Crystal  Symmetry  System  Method  Remark  Result  experiment
L12 Mn3Ir  Pm-3m  -  r2SCAN meta-GGA  -  mean linear expansion coefficient α at 1000 K 11.8 10⁻⁶/K; mean linear expansion coefficient α at 1300 K 11.9 10⁻⁶/K  -
Ba₄Ag₃Te (barium silver telluride)  Pm, monoclinic  -  r2SCAN meta-GGA  -  net spin magnetic moment including spin–orbit interaction 0.67 μB per formula unit  -
Na₄ThMo₄O₁₆ (sodium thorium molybdenum oxide)  I4₁/a, tetragonal  -  r2SCAN meta-GGA  -  principal EFG component Vzz at the Na site 0.94 ×10²¹ V/m²; electric field gradient asymmetry η at the sodium nucleus 0.71; unsigned quadrupole coupling constant (QCC) of Na 2.37 MHz; highest pure quadrupole resonance frequency of sodium 1.28 MHz; principal EFG component Vzz at the Th site -18.5 ×10²¹ V/m²; electric field gradient asymmetry η at the thorium nucleus 0.00  -
half-Heusler TiIrSn  -  -  r2SCAN meta-GGA  -  energy span of the magnon dispersion 354 meV  -
GdFeO3  Pnma  -  PBEsol, harmonic, on the crystal relaxed again in that  without LO-TO splitting  highest Γ-point phonon frequency 558 cm^-1  highest zone-centre phonon = 640.5 cm⁻¹ (powder, 80 K, Raman)
Ni14IrZn  Amm2  -  r2SCAN meta-GGA  -  N(EF) with SOC 1.13 per eV per atom; E_coh (SOC) 4.49 eV atom⁻¹  -
alpha-Pt₂Si  -  +3.6% [110]/[001] shear strain  MACE-MPA-0 (machine-learned potential)  doubtful  frequency of the lowest Γ-point optical mode (negative values denote imaginary frequencies) 149.1 cm^-1  -
Ta₂NbSe₄ (tantalum niobium selenide)  C2/m, monoclinic  -  r2SCAN meta-GGA  -  second-order elastic constant C46 11.4 GPa  -
Cu₄Au₄Ga intermetallic  I4/mmm, tetragonal  -  r2SCAN meta-GGA  -  principal EFG component Vzz at the Cu site 0.10 ×10²¹ V/m²; unsigned quadrupole coupling constant (QCC) of Cu 0.513 MHz; highest pure quadrupole resonance frequency of copper 0.260 MHz; principal EFG component Vzz at the Ga site -0.79 ×10²¹ V/m²; electric field gradient asymmetry η at the gallium nucleus 0.00  -
La3Ag4Ga4  Immm  -  r2SCAN meta-GGA  -  mean Bader basin volume V_Bader of La 23.6 Å³; mean Bader basin volume V_Bader of Ag 23.5 Å³; mean Bader basin volume V_Bader of Ga 21.8 Å³  -
B₄O₅F₂  C2/m, monoclinic  -  HSE06 hybrid DFT  -  calculated smallest direct gap 7.21 eV; calculated E_gap with SO coupling 7.18 eV  -
Fe₁₅CoP₆₄ (iron cobalt phosphide)  C2, monoclinic  -  r2SCAN meta-GGA  -  mass per unit volume 4.24 g/cc; energy relative to competing phases 37 meV per atom; E_coh 3.96 eV atom⁻¹  -
CaMg2  I4/mmm  -  r2SCAN meta-GGA  -  colour parameter L* 91; CIE a* 0.00; b* 1; chroma C* 1  -
HfMo2SiC4  P3m1  -  BLYP  -  mean density of states in a window of roughly ±0.2 eV centred on EF 0.356 states/eV per atom  -
weberite-type Ca₂Sb₂O₇  -  W on the Sb site, crystallographic site 4b, atomic coordinates (0, 0, 0.5)  DD-RSH-CAM  further charges may be stable  (+1/0) charge transition level above the VBM 3.86 eV  -
β-Li₂TiO₃  -  evaluated at temperature T = 300 K  r2SCAN meta-GGA  -  κL ∥ a (within one 100 nm grain) 2.9 W/m·K; κL along b in a single 100 nm grain 3.0 W/m·K; lattice thermal conductivity along the c axis within a single 100 nm grain 2.2 W/m·K  -
Co₂FeSi (cobalt iron silicide)  Fm3̄m, cubic  [001] axis strained uniaxially by -3.6%  DFT (PBEsol)  without LO-TO splitting  highest Γ-point phonon frequency 340 cm^-1  -
ErVO₄ (erbium vanadium oxide)  I4₁/a, tetragonal  interstitial Cl atom  the study of a defect (r2SCAN, against HSE06's band edges)  -  defect formation enthalpy at mid-gap EF under the growth conditions most favourable to the defect 5.42 eV; interstitial formation energy at mid-gap (elemental reference) 4.22 eV  -
Mg₄CuAu₅ intermetallic  P4/mmm, tetragonal  -  r2SCAN meta-GGA  -  mean Bader charge on magnesium atoms 1.62 e; mean Bader charge on copper atoms 0.29 e; mean Bader charge on gold atoms -1.36 e  -
Ba2Rh  P63mc  -  r2SCAN+rVV10  -  monolayer strain on release from the crystal -0.3 %; interlayer distance in the bulk crystal 7.05 Å; closest interlayer contact distance 4.67 Å  -
CdSiN₂  I4̄2d, tetragonal  evaluated at temperature T = 300 K  r2SCAN meta-GGA  -  median free path ℓ of the phonons that carry heat 270 nm; median heat-carrier speed 3.8 km s⁻¹; median phonon scattering time for heat-carrying modes 66 ps  -
TmZnAl intermetallic  P6₃/mmc, hexagonal  -  r2SCAN meta-GGA  metallic, and in good metals electrons carry most of the heat  B/G 1.31; speed of sound (longitudinal) 4.68 km s⁻¹; transverse elastic wave velocity vt 2.88 km s⁻¹; average acoustic velocity 3.18 km s⁻¹; ΘD 350 K; theoretical minimum κL 0.80 W/m·K  -
Ca₀.₂₆₇Sc₀.₇₃₃S  Fm3̄m, cubic  chemically disordered alloy  r2SCAN meta-GGA  -  E_form -2.2 eV atom⁻¹  -
Li₂ScO₂F  Pmmn, orthorhombic  -  r2SCAN meta-GGA  -  n-type DOS effective mass 3.7 m0; electron effective density of states (Nc) at 300 K 1.8e+20 cm⁻³; energy distance from the lowest conduction band to the next 0.00 eV; mh* 1.3 m0; hole density-of-states effective mass 2.5 m0; hole effective density of states (Nv) at 300 K 1e+20 cm⁻³  -